DFT results

Formula, Space group, Case, Functional, Remark, Result, expt.
NH4MnPO4·H2O, Pnma, -, r²SCAN+U+rVV10, -, atomic volume 9 A^3/atom, "MnPH6NO5 (Pmn21): volume 8.80 Å³/atom (2 K, diffraction)"
AlB2(10-12) (P6/mmm)/As2O5(100) (P212121) junction, -, -, r²SCAN+rVV10, this method failed a lab check: work of separation, interface separation energy 5.17 J/m^2, -
SrCa3O4, Pm-3m, "O interstitial (O_i), at the allowed chemical potentials that minimize its formation energy", r²SCAN with HSE06 band edges, further charges may be stable, energy of defect formation with the Fermi level at the gap centre 1.96 eV, -
Pu4BiPb3, Pm-3m, -, HSE06, not the ground state, magnetic moment 2.7 μB per atom, -
Sc0.5Lu0.5Ag4, I4/m, chemically disordered alloy, r2SCAN, -, mean separation between nearest-neighbor lutetium and silver atoms 2.97 Å; mean separation between nearest-neighbor scandium and silver atoms 2.94 Å, -
HfW2S6, P-31m, -, r2SCAN, -, mean density of states in a window of roughly ±0.2 eV centred on EF 0.451 states/eV per atom, -
Sc2InGa, P4/mmm, -, r2SCAN, -, plasma frequency 3.79 eV; rms band velocity at the Fermi level 4.27 ×10⁵ m/s; ρ·λ 16.2 ×10⁻¹⁶ Ω m²; lowest plasma frequency ωp 3.60 eV; maximum plasma frequency 3.88 eV; figure of merit ρλ along the optimal transport axis 15.0 ×10⁻¹⁶ Ω m², -
Fe2GeO5, Cmcm, -, r²SCAN+U, -, electron DOS mass mde 9.5 m0; NC (300 K) 7.3e+20 cm⁻³; E(next same-spin CB) − E(lowest CB) 0.00 eV; mh* 2.9 m0; hole DOS mass mdh 4.4 m0; effective density of states in the valence band at room temperature 2.3e+20 cm⁻³, -
Ba4BiI5 (100) surface, Immm, film thickness 10.3 Å, r²SCAN+SOC, doubtful: it includes the strain energy of another functional's geometry, surface energy σ 0.4 J/m^2, -
a-Co65Ni20P15, -, -, r2SCAN, a learned potential made the glass; some cells are partly ordered, harmonic specific heat at 100 K 0.240 kJ/(kg K); harmonic specific heat at 150 K 0.326 kJ/(kg K); harmonic specific heat at 200 K 0.372 kJ/(kg K); harmonic specific heat at 250 K 0.399 kJ/(kg K); harmonic specific heat at room temperature 0.415 kJ/(kg K); harmonic specific heat at 400 K 0.432 kJ/(kg K), -
"largely disordered AuRu/a-HfO2 gate stack, interfacial oxygen 7 nm⁻²", -, -, r2SCAN, a learned potential made the glass, separated-electrode WF 6.099 eV, -
ScSbSe3, P21/m, "F on Se's site, site 2e at 0.09 0.25 0.83", HSE06, -, E(+1/0) - E_VBM 0.60 eV; E_CBM - E(+1/0) 0.53 eV; E(0/-1) - E_VBM 1.13 eV; E_CBM - E(0/-1) 0.01 eV, -
Nb4SnC2Sb, P-6m2, -, r2SCAN, -, second-order elastic constant C11 260 GPa; second-order elastic constant C12 108 GPa; second-order elastic constant C13 135 GPa; second-order elastic constant C33 275 GPa; second-order elastic constant C44 104 GPa, -
Ba4PtTi3O12, P3m1, -, r2SCAN, -, energy above hull (E_hull) 3 meV/atom; cohesive energy 6.09 eV per atom; theoretical density 6.72 g/cm^3; SOC-corrected formation energy -2.998 eV per atom, -
SrNiPtAl5, Imm2, -, r2SCAN, -, worst-axis resistivity scaling figure of merit ρ0 × λ 21.9 ×10⁻¹⁶ Ω m², -
Fe3Pd4, C2/m, -, r2SCAN, -, number of electrons in occupied 3d states per Fe atom 6.5; centroid of the occupied Fe 3d PDOS (EF = 0) -3.29 eV; number of electrons in occupied 4d states per Pd atom 9.3; centroid of the occupied Pd 4d PDOS (EF = 0) -3.17 eV, -
C5H5N5O2, P-1, -, r²SCAN+rVV10, -, "number of electrons in occupied 2p states per N atom 2.8; nitrogen 2p band centre (filled states only, valence band top at zero) -6.20 eV", -
LaAuO3, R-3c, -, MS-PBEl, doubtful: it includes the strain energy of another functional's geometry, formation enthalpy -1.6 eV per atom, -
sodium hydride (NaH), Fm-3m, -, PBE0, -, calculated lowest direct bandgap 6.53 eV, -
SnTe3, P4/nmm, -, PBEsol, -, atomic volume 31 A^3/atom, -
BaLa2ZnO5, I4/mcm, Eu on the La site (Eu_La), r²SCAN with HSE06 band edges, -, E(0/-1) - E_VBM 2.73 eV; E_CBM - E(0/-1) 1.93 eV, -
Sr3CrTi2O9, C2/m, -, r²SCAN+U, -, unsigned quadrupole coupling constant (QCC) of Ti 6.85 MHz; highest Ti NQR frequency 1.47 MHz, -
KLi2As, Pmmn, -, HSE06 + SOC, -, ratio of electrical conductivity to relaxation time at 900 K without doping 0.0013 ×10¹⁸ per Ω m s, -
diamond cubic silicon, Fd-3m, P-vacancy complex (P_Si–Vac_Si), r2SCAN, the host may rearrange around v_Si(-2), Eb (energy released on pairing) for P_Si⁺¹ + Vac_Si⁻² → (P_Si–Vac_Si)⁻¹ 1.45 eV, -
yttrium fluoride (YF3), P63/m, S on the F site (S_F), r²SCAN with HSE06 band edges, further charges may be stable, emission bandwidth at room temperature for electron capture by a center of charge 0 0.72 eV, -
InGaAlAs3, Cc, -, PBEsol, -, formation enthalpy -0.3 eV per atom, -
NH4Sc(NH3)F4, C2, -, r²SCAN+rVV10, -, energy above hull (E_hull) 0.0 meV/atom; cohesive energy 4.17 eV per atom; theoretical density 2.18 g/cm^3, -
SrInF5, C2/c, -, r2SCAN, -, mean force-constant self-term for Sr 116 N/m; mean force-constant self-term for In 282 N/m; mean force-constant self-term for F 106 N/m, -
Hf5Si4, P41212, -, "r²SCAN, at 300 K with vibrations", -, vibrationally corrected r²SCAN volume at room temperature 17.80 A^3/atom, -
AgIn0.633Ga0.367O2, R-3m, chemically disordered alloy, r2SCAN, -, atomic volume 14 A^3/atom, -
FeAuBr4, P-42c, -, r²SCAN+U+rVV10 shifted to the HSE06 gap, -, long-wavelength refractive index 2.26; ε∞ 5.12; real refractive index (589 nm) 3.02; birefringence Δn at long wavelengths 0.099; Δn at 589 nm 0.388; optical absorption edge at 1 μm⁻¹ (direct transitions only) 2.17 eV, -
CuAgIn, Pnma, -, r2SCAN, -, nearest-neighbour Cu–In distance 2.65 Å; nearest-neighbour Cu–Ag distance 2.76 Å, -